First-principles data

Crystal, Symmetry, System, Method, Remark, Result, experiment
Y7Rh5Te8, Amm2, -, r2SCAN+rVV10, -, bulk modulus B0 69 GPa, -
layered RhLiO2, -, -, PBE+SOC, -, theoretical energy band gap 1.4 eV, -
AlBN2, P3m1, -, RPBE, -, orientationally averaged effective hole mass (harmonic average) 0.806 m_0, -
Fe2O(AsO4), C2/c, -, r2SCAN+U, -, density ρ 4.59 g/cm3, -
monoclinic wolframite scandium niobate, -, -, r2SCAN, -, density ρ 4.80 g/cm3; formation energy ΔEcp relative to the most competing phases -54 meV/atom; cohesive energy Ec 7.00 eV atom⁻¹, -
rhombohedral InYN2, R-3m, -, PBEsol, doubtful, average high-frequency dielectric constant 9.914; average κL at 300 K 7.367 W/(m·K); phonon thermal conductivity perpendicular to the c-axis at 300 K 8.308 W/(m·K); lattice thermal conductivity κL along c at 300 K 5.485 W/(m·K); average κL at 300 K (isotopically pure) 7.371 W/(m·K); directionally averaged long-wavelength refractive index 3.149, -
zinc blende cadmium(II) oxide (110), -, 7.3-Å-thick slab, PBE+D3, -, theoretical Eg (direct) 0.758 eV, "CdO (Fm-3m): smallest direct gap 2.26 eV (polycrystal, optical, degenerate n-type, annealed at 900 C, Burstein shifted, photocurrent spectroscopy)"
Sc5Re2C7, Cmmm, -, r2SCAN, -, magnetic moment 0.0 μ_B/atom, -
zinc blende ZnSe, F-43m, -, "PBEsol, quasi-harmonic to first order", -, "mean linear thermal expansivity at 300 K calculated with the PBEsol functional 7.4 10⁻⁶/K; average αL (PBEsol, 300–1000 K) 8.0 10⁻⁶/K; Grüneisen γ (PBEsol, 300 K) 0.82", "linear thermal expansion coefficient 7 10⁻⁶/K (300 K), Grüneisen parameter 0 (zincblende, low-temperature limit, from thermal expansion)"
orthorhombic SnCa, Cmcm, -, PBEsol, doubtful, average Fermi velocity 3.812 10⁵ m/s, -
wurtzite aluminum nitride, P6_3mc, "biaxial ε∥ = +3%, (0001) plane", r2SCAN, -, cell volume per atom 11 Å3/atom, unstrained AlN (P63mc): volume 10.43 Å³/atom (diffraction)
orthorhombic perovskite CoNaF3, -, -, PBE, -, density ρ 3.78 g/cm3; formation energy ΔEcp relative to the most competing phases -13 meV/atom; cohesive energy Ec 4.06 eV atom⁻¹, -
BiHgO2I, P4mm, -, r2SCAN+rVV10, -, density ρ 8.14 g/cm3; cohesive energy Ec 2.87 eV atom⁻¹, -
Na2CrBr4, C2/m, -, r2SCAN+rVV10, -, "maximum local magnetic moment 3.56 μB; magnetization 0.00 T; lowest energy among non-FM spin configurations, referenced to FM -6 meV per magnetic atom", -
tetragonal RbICl, I4/mmm, "gap: HSE06, wavelength: 589, thickness: 500", r2SCAN+rVV10 with independent particles and HSE06's gap, -, ion-clamped dielectric constant within the independent-particle approximation (IPA) 3.73, -
Li4SiTe4, I-42m, -, r2SCAN, -, theoretical energy band gap 2.0 eV, -
cubic BaF2, Fm-3m, +3% uniaxial strain along [110], PBEsol, -, lowest optical-branch frequency at the BZ center (negative for an imaginary mode) 165.4 1/cm; average κL at 300 K 4.938 W/(m·K); average κL at 300 K (isotopically pure) 4.947 W/(m·K), "unstrained BaF2 (fluorite, Fm-3m): thermal conductivity 0.11 W/(cm K) (single crystal, 323 K)"
tetragonal ZnSrF4, I4_1/a, -, G₀W₀@r2SCAN (with r2SCAN's spin-orbit coupling added), -, minimum vertical band gap from one-shot GW with spin-orbit coupling 9.68 eV; theoretical difference between the direct and fundamental band gaps (G0W0+SOC) 0.00 eV, -
rhombohedral RbKI2O6, R3, -, "r2SCAN+rVV10, harmonic", -, "lowest zone-center optical phonon frequency from r2SCAN (imaginary modes shown as negative) 69 1/cm; ω_max(Γ) (r2SCAN, no LO-TO splitting) 799 1/cm; r2SCAN frequency of the softest cell-doubling mode (imaginary shown as negative) 30 1/cm; frequency of the leading phonon instability in r²SCAN (negative, 0 if no mode is unstable) 0 1/cm; highest r2SCAN phonon frequency 824 1/cm; centre of gravity of the r²SCAN vibrational density of states 288 1/cm", -
tetragonal PtMo2Nb, P4_2/mmc, -, PBEsol, -, cell volume per atom 16 Å3/atom, -
orthorhombic V3GeC, Cmcm, -, r2SCAN, -, solar absorptivity of a planar surface 42 %; plasmonic quality factor −ε1/ε2 at 532 nm 0.00; optical reflectivity at a wavelength of 532 nm 51 %; light transmittance τv of a layer of thickness 10 nm under daylight illumination 25 %; reflectance difference between polarizations at 532 nm 6 points; median-to-maximum ratio of the plasma frequencies along the three principal axes 0.66, -
perovskite TiYO3, Pnma, -, r2SCAN+U+rVV10, -, cell volume per atom 12 Å3/atom, "volume 11.47 Å³/atom (127 K, diffraction)"
CsIClF, R3m, -, HSE06, -, theoretical energy band gap 3.8 eV, -
orthorhombic ZrYNS2, Fddd, -, r2SCAN, -, enthalpy of formation -2.0 eV atom⁻¹, -